Simulation summary

r2SCAN+rVV10 predicts that Tl3OBr (Pm-3m) has a net magnetization of 0.00 Bohr magnetons per atom.
rev-vdW-DF2 gives Na2LaBiS4 (I-4m2) a net magnetization of 0.00 Bohr magnetons per atom.
Experiment gives AuZn (Pm-3m) a volume of 15.58 Å³/atom (diffraction). DFT-PBEsol predicts that B2 AuZn (Pm-3m) has a cell volume per atom of 15.3 Å^3/atom.
DFT-r2SCAN gives rock-salt NaH a hydrogenic acceptor ionization energy EA of 530.29 meV, a hydrogenic acceptor radius of 1.8 Å, a donor level depth EC − ED (hydrogenic model) of 149.98 meV, an orbit radius of a donor electron in the hydrogenic model of 5.5 Å and a static dielectric constant for point-charge screening of 8.6.
DFT-r2SCAN predicts that the scandium iron carbide ScFeC2 (P4/nmm) has a cell volume per atom of 10.4 Å^3/atom.
DFT-r2SCAN gives Lu2CBr (P63/mmc) a net magnetization of 0.00 Bohr magnetons per atom.
HSE06+D3 gives PdIBr (Pmn21) a net magnetization of 0.00 Bohr magnetons per atom.
PBE+D3(BJ) predicts that an isolated sheet of indium gallium selenide InGaSe2 (R3m) (1 layer) has a cleavage energy Ecl of 0.30 J/m^2.
DFT-r2SCAN gives Al2AsSb (P-4m2) (+0.75% biaxial strain in the (001) plane) an electron band mass of 0.18 m_e.
Experiment gives CaGeO3 (perovskite, Pnma) a static permittivity of 25 (approximate, decompressed high-pressure phase, infrared reflectivity). DFT-r2SCAN predicts that CaGeO3 (R-3c) has a low-frequency dielectric constant of 23.4.
r2SCAN+U predicts that the manganese vanadium tungsten oxide Mn2VWO6 (P1) has a cell volume per atom of 11.3 Å^3/atom.
DFT-PBE gives the titanium molybdenum boride TiMo4B15 (P-62m) a formation energy from the elements of -0.10 eV per atom.
WC predicts that rock-salt ZrN (-0.75% biaxial strain in the (001) plane) has an electronic density of states near the Fermi level (within about 0.2 eV) of 0.319 states/eV per atom, an average electron speed at the Fermi level of 10.58 10⁵ m/s, an elastic strain energy of 2.690 meV per atom and an average of the two in-plane principal stresses (tension taken as positive) of -4.845 GPa.
DFT-r2SCAN predicts that the cadmium lead oxide CdPbO3 (R-3c) has a density ρ of 8.370 g/cm³, an avg. NN distance rNN of 2.097 Å, a lattice constant a of 5.894 Å, a length of lattice vector c of 14.55 Å and an average Pb-site bond length (3 nearest neighbors) of 2.053 Å.
DFT-PBEsol predicts that TiNbWAl5 intermetallic (P4/mmm) has an elastic stiffness c33 of 206.8 GPa, an elastic stiffness c44 of 93.33 GPa and a νH of 0.303.
r2SCAN+rVV10 gives the (0001) facet of sodium carbide NaC3 (P63/mmc) a WF of 3.28 eV.
r2SCAN+rVV10 gives the (110) facet of palladium lead hydride Pd3PbH (Pm-3m) a surface energy σ of 1.05 J/m^2.
DFT-r2SCAN predicts that Na2TaNbO6 (R3) (at 4 GPa) (remark: doubtful) has a hole eff. mass (directional harmonic avg.) of 5.167 m_e.
r2SCAN gives 10^19.6 cm⁻³ Li-doped SnO from growth at 680 °C and anion share 1 (remark: an upper limit) a log10 of the compensating charge concentration in cm⁻³ of 12.
r2SCAN+rVV10, from the Fermi surface gives the strontium silver telluride Sr5Ag6Te2 (P-3m1) an average plasma frequency of 3.76 eV.
PBE+U predicts that CsTlMnCl6 (F-43m) has a density ρ of 3.54 g/cm³ and a DOS(EF) of 0.02 per eV per atom.
DFT-PBEsol gives zinc-blende AlP (-0.5% biaxial strain in the (001) plane) an electron band mass of 0.32 m_e.
DFT-PBE gives Ba4Hg3 intermetallic (I-43d) a density ρ of 6.46 g/cm³, a signed distance to the hull of all other phases (positive above) of 75 meV per atom, an E_coh per atom of 1.56 eV per atom and a DOS(EF) of 1.74 per eV per atom.
Boltzmann equation in PET-MAD, on a structure that the potential relaxed and DFT didn't predicts that the lanthanum scandium selenide LaScSe3 (Pnma) (temperature: 300) has an off-diagonal fraction κOD/κL at room temperature (phonon Boltzmann transport, MLFF) of 9 %, a 4ph share of the total scattering rate of heat-carrying phonons at room temperature (phonon BTE with an ML potential) of 10 % and a Λ at κ_cum/κL = 0.5 (MLP-based phonon BTE, 300 K) of 19.7 nm.
DFT-r2SCAN gives the tantalum vanadium boride Ta3VB8 (P6/mmm) a maximum magnetic moment on an individual atom of 1.08 μ_B, a saturation magnetization of 0.12 T, a magnitude of the spin polarization at the Fermi level of 6 % and a min(E_non-FM) − EFM of 39 meV per magnetic atom.
BLYP predicts that the scandium indium gallium nitride ScInGaN3 (P3m1) (+2.25% biaxial strain in the (0001) plane) has a cell volume per atom of 12.5 Å^3/atom.
DFT-r2SCAN predicts that the niobium ruthenium silicide NbRuSi (F-43m) has a formation energy from the elements of -0.38 eV per atom.
Experimentally, unstrained Sc2O3 (bixbyite, Ia-3) has a static permittivity of 14. DFT-PBEsol gives the scandium oxide Sc2O3 (R-3c) (+2% uniaxial strain along [0001], other dimensions held) a low-frequency dielectric constant of 21.7.
DFT-PBEsol gives the tantalum vanadium carbide TaVC2 (R3m) (on the lattice of TaSiC2) a ρλ perpendicular to the c-axis of 11.55 10⁻¹⁶ Ω m² and a product of resistivity and electron mean free path along the c direction of 12.45 10⁻¹⁶ Ω m².
DFT-r2SCAN gives BaAlSi (P63/mmc) a net magnetization of 0.00 Bohr magnetons per atom.
DFT-PBE predicts that YCo2B5C (Imm2) has a cell volume per atom of 8.8 Å^3/atom.
DFT-r2SCAN predicts that SrCd intermetallic (Pm-3m) has an electron-phonon coupling parameter of 0.378 and an electron mean free path at room temperature of 7.630 nm.